[DFT (r2SCAN)] Pd₅Pt₂Cu intermetallic (space group #139): unscreened plasma energy of free electrons = 5.76 eV, least unscreened plasma energy over polarisations = 5.03 eV, lowest plasmon = 23.64 eV, plasmonic quality −ε1/ε2 at 633 nm = 1.1, sunlight absorbed by an opaque piece = 23 %, daylight through a 10 nm film = 22 %
[DFT (r2SCAN)] ScPd₂In₂ intermetallic (space group #166): unscreened plasma energy of free electrons = 4.40 eV, least unscreened plasma energy over polarisations = 3.77 eV, lowest plasmon = 11.58 eV, plasmonic quality −ε1/ε2 at 633 nm = 0.17, sunlight absorbed by an opaque piece = 42 %, daylight through a 10 nm film = 29 %
[DFT (r2SCAN)] Sc₄MgRu₃ intermetallic (space group #123): unscreened plasma energy of free electrons = 3.80 eV, least unscreened plasma energy over polarisations = 3.34 eV, lowest plasmon = 12.78 eV, plasmonic quality −ε1/ε2 at 633 nm = 0.05, sunlight absorbed by an opaque piece = 44 %, daylight through a 10 nm film = 27 %
[DFT (r2SCAN)] TaFe2Ir (space group P4/mmm): unscreened plasma energy of free electrons = 5.20 eV, least unscreened plasma energy over polarisations = 5.12 eV, lowest plasmon = 15.75 eV, sunlight absorbed by an opaque piece = 39 %, daylight through a 10 nm film = 16 %, width of hyperbolic range = 0.00 eV
[DFT (r2SCAN)] omega-Fe (space group #191): unscreened plasma energy of free electrons = 6.75 eV, least unscreened plasma energy over polarisations = 6.37 eV, lowest plasmon = 9.32 eV, plasmonic quality −ε1/ε2 at 633 nm = 0.03, sunlight absorbed by an opaque piece = 36 %, daylight through a 10 nm film = 21 % [measured: Fe (Im-3m): plasma energy 4.09 eV (by Drude fit to optical constants)]
[DFT (r2SCAN)] MgPt4 (space group Imma): unscreened plasma energy of free electrons = 5.16 eV, least unscreened plasma energy over polarisations = 3.95 eV, lowest plasmon = 22.92 eV, plasmonic quality −ε1/ε2 at 633 nm = 0.59, sunlight absorbed by an opaque piece = 29 %, daylight through a 10 nm film = 18 %
[DFT (r2SCAN)] Nb₆GaAl intermetallic (space group #200): unscreened plasma energy of free electrons = 4.31 eV, lowest plasmon = 19.32 eV, plasmonic quality −ε1/ε2 at 633 nm = 0.04, sunlight absorbed by an opaque piece = 36 %, daylight through a 10 nm film = 18 %, mean interband ε2 from 800 to 2500 nm = 45
[r2SCAN+rVV10] Ba₃YTe₄ (barium yttrium telluride) (space group #65): unscreened plasma energy of free electrons = 2.82 eV, least unscreened plasma energy over polarisations = 2.71 eV, lowest plasmon = 1.15 eV, interband onset = 0.54 eV, width of clear window above plasmon = 1.53 eV, sunlight absorbed by an opaque piece = 75 %
[DFT (r2SCAN)] Ti₅GaSb₂ (titanium gallium antimonide) (space group #140): unscreened plasma energy of free electrons = 2.51 eV, least unscreened plasma energy over polarisations = 1.77 eV, lowest plasmon = 18.43 eV, sunlight absorbed by an opaque piece = 47 %, daylight through a 10 nm film = 32 %, width of hyperbolic range = 0.00 eV
[DFT (r2SCAN)] LaNi₂B₂ (lanthanum nickel boride) (space group #15): unscreened plasma energy of free electrons = 3.05 eV, least unscreened plasma energy over polarisations = 2.77 eV, lowest plasmon = 14.86 eV, sunlight absorbed by an opaque piece = 46 %, daylight through a 10 nm film = 26 %, width of hyperbolic range = 0.00 eV
[DFT (r2SCAN)] Ba₂Pd₆GaGe (barium palladium gallium germanide) (space group #12): unscreened plasma energy of free electrons = 3.04 eV, least unscreened plasma energy over polarisations = 2.72 eV, lowest plasmon = 10.50 eV, sunlight absorbed by an opaque piece = 48 %, daylight through a 10 nm film = 25 %, width of hyperbolic range = 0.00 eV
[DFT (r2SCAN)] NaBa₂Ag₂ intermetallic (space group #127): unscreened plasma energy of free electrons = 2.67 eV, least unscreened plasma energy over polarisations = 2.61 eV, plasmonic quality −ε1/ε2 at 633 nm = 0.75, sunlight absorbed by an opaque piece = 41 %